DFT results

r²SCAN and HSE06 predicts that dolerophanite (Cu2O(SO4)) has an electronic permittivity of 3.21, an ionic permittivity of 5.76, a refractive index of 1.79, a birefringence of 0.130, a reflectance below the gap of 0.080 and an electronic polarisability of 9.65 Å³ per formula unit. When Cu2O(SO4) (C2/m) is measured, the refractive index is 1.715 (at 589 nm, least principal value).
r2SCAN gives CdMoTeO6 (P-421m) an electronic permittivity of 4.46.
r²SCAN+U and HSE06 predicts that RbCrV2O7 (P2/c) has an electronic permittivity of 4.11, an ionic permittivity of 8.56, a refractive index of 2.03, a birefringence of 0.273, a reflectance below the gap of 0.115 and an electronic polarisability of 16.8 Å³ per formula unit.
HSE06 predicts that rhombohedral AuInS2 (R-3m) has an electronic permittivity of 6.40, a refractive index of 2.53, a birefringence of 0.352, a reflectance below the gap of 0.188 and an electronic polarisability of 14.6 Å³ per formula unit.
r²SCAN+U and HSE06 predicts that trigonal BaMnSnF6 (P3) has an electronic permittivity of 2.68, an ionic permittivity of 19.4, a refractive index of 1.64, a birefringence of 0.061, a reflectance below the gap of 0.058 and an electronic polarisability of 12.0 Å³ per formula unit.
HSE06 predicts that Ba2FeV2O8(OH) (P21/m) has an electronic permittivity of 3.71, a refractive index of 1.92, a birefringence of 0.084, a reflectance below the gap of 0.100 and an electronic polarisability of 23.3 Å³ per formula unit.
r²SCAN and r²SCAN+rVV10 gives Cs2AgSbCl6 double perovskite an electronic permittivity of 4.21, an ionic permittivity of 6.33, a refractive index of 2.05, a birefringence of 0.000, a reflectance below the gap of 0.119 and an electronic polarisability of 36.9 Å³ per formula unit.
HSE06 predicts that α-CdCrO4 has an electronic permittivity of 3.63, a refractive index of 1.90, a birefringence of 0.132, a reflectance below the gap of 0.097 and an electronic polarisability of 9.58 Å³ per formula unit.
r²SCAN and r²SCAN+rVV10 gives SrMg2Bi2 (P-3m1) an electronic permittivity of 10.2, an ionic permittivity of 5.22, a refractive index of 3.20, a birefringence of 0.002, a reflectance below the gap of 0.274 and an electronic polarisability of 28.5 Å³ per formula unit.
r2SCAN predicts that rhombohedral ZrNF (R-3m) has an electronic permittivity of 5.45, an ionic permittivity of 16.0, a refractive index of 2.34, a birefringence of 0.388, a reflectance below the gap of 0.160 and an electronic polarisability of 5.04 Å³ per formula unit.
HSE06 predicts that orthorhombic DyAlO3 (Pnma) has an electronic permittivity of 3.74, a refractive index of 1.93, a birefringence of 0.029, a reflectance below the gap of 0.101 and an electronic polarisability of 5.77 Å³ per formula unit.
r2SCAN gives monoclinic BiGaGeO5 (C2/c) an electronic permittivity of 4.62, a refractive index of 2.15, a birefringence of 0.062, a reflectance below the gap of 0.133, an electronic polarisability of 12.8 Å³ per formula unit and a highest polar longitudinal frequency of 808 cm-1.
HSE06 gives monazite SmPO4 an electronic permittivity of 3.18, a refractive index of 1.78, a birefringence of 0.063, a reflectance below the gap of 0.079 and an electronic polarisability of 7.16 Å³ per formula unit.
r²SCAN and r²SCAN+rVV10 gives hexagonal BN (P-6m2) an electronic permittivity of 3.89, an ionic permittivity of 1.36, a refractive index of 1.97, a birefringence of 0.486, a reflectance below the gap of 0.107 and an electronic polarisability of 2.07 Å³ per formula unit. Experimentally, BN (hexagonal layered (hBN), P63/mmc) has a size of the birefringence of 0.9 (single crystal, at 250 nm, optically negative, imaging spectroscopic ellipsometry). Experimentally, BN (phase not stated) has an electronic permittivity of 4.5 (optical dielectric constant). Experimentally, BN (zincblende, F-43m) has a refractive index of 2.117 (nominally at 540-590 nm).
HSE06 predicts that orthorhombic BaHgSnS4 (Ama2) has an electronic permittivity of 5.13, a refractive index of 2.27, a birefringence of 0.298, a reflectance below the gap of 0.150 and an electronic polarisability of 27.0 Å³ per formula unit.
r²SCAN+U and PBEsol+U predicts that monoclinic MnTiVSe4 (Cm) has an electronic permittivity of 17.9, an ionic permittivity of 15.6, a refractive index of 4.23, a birefringence of 1.261, a reflectance below the gap of 0.381 and an electronic polarisability of 29.9 Å³ per formula unit.
r2SCAN predicts that monoclinic Al2O3 (C2/m) has an electronic permittivity of 2.66, an ionic permittivity of 4.86, a refractive index of 1.63, a birefringence of 0.039, a reflectance below the gap of 0.057 and an electronic polarisability of 4.66 Å³ per formula unit. When Al2O3 (amorphous) is measured, the electronic permittivity is 3.2. When Al2O3 (sapphire, R-3c) is measured, the refractive index is 1.765 (at 643 nm) and the size of the birefringence is 0.008 (single crystal, at 1053 nm).
r²SCAN and r²SCAN+rVV10 predicts that tetragonal Ba2Sr2Bi2O (I4/mmm) has an electronic permittivity of 8.50, an ionic permittivity of 18.2, a refractive index of 2.92, a birefringence of 0.238, a reflectance below the gap of 0.239 and an electronic polarisability of 40.2 Å³ per formula unit.
r2SCAN predicts that 24R-SiC has an electronic permittivity of 6.59, an ionic permittivity of 3.31, a refractive index of 2.57, a birefringence of 0.030, a reflectance below the gap of 0.193 and an electronic polarisability of 3.21 Å³ per formula unit. When SiC (24-layer polytype, R3m) is measured, the size of the birefringence is 0.0369 (doped, at 584 nm, interference fringes in a prism). When SiC (3C, F-43m) is measured, the electronic permittivity is 6.52 (index squared extrapolated to zero photon energy, refractive index extrapolation). When SiC (4H, P63mc) is measured, the refractive index is 2.712.
HSE06 gives trigonal Sr2MgH6 (P-3m1) an electronic permittivity of 4.26, a refractive index of 2.06, a birefringence of 0.011, a reflectance below the gap of 0.120 and an electronic polarisability of 13.5 Å³ per formula unit.
HSE06 gives monoclinic MgV4O8 (C2) an electronic permittivity of 4.70, a refractive index of 2.17, a birefringence of 0.101, a reflectance below the gap of 0.136 and an electronic polarisability of 19.2 Å³ per formula unit.
HSE06 predicts that cubic Mg2OsH6 (Fm-3m) has an electronic permittivity of 4.66, a refractive index of 2.16, a birefringence of 0.000, a reflectance below the gap of 0.134 and an electronic polarisability of 9.61 Å³ per formula unit.
HSE06 predicts that monoclinic TiWO4 (P2/m) has an electronic permittivity of 10.3, a refractive index of 3.21, a birefringence of 0.322, a reflectance below the gap of 0.276 and an electronic polarisability of 12.0 Å³ per formula unit.
HSE06 predicts that orthorhombic LaTaON2 (Fmmm) has an electronic permittivity of 8.77, a refractive index of 2.96, a birefringence of 0.540, a reflectance below the gap of 0.245 and an electronic polarisability of 11.3 Å³ per formula unit.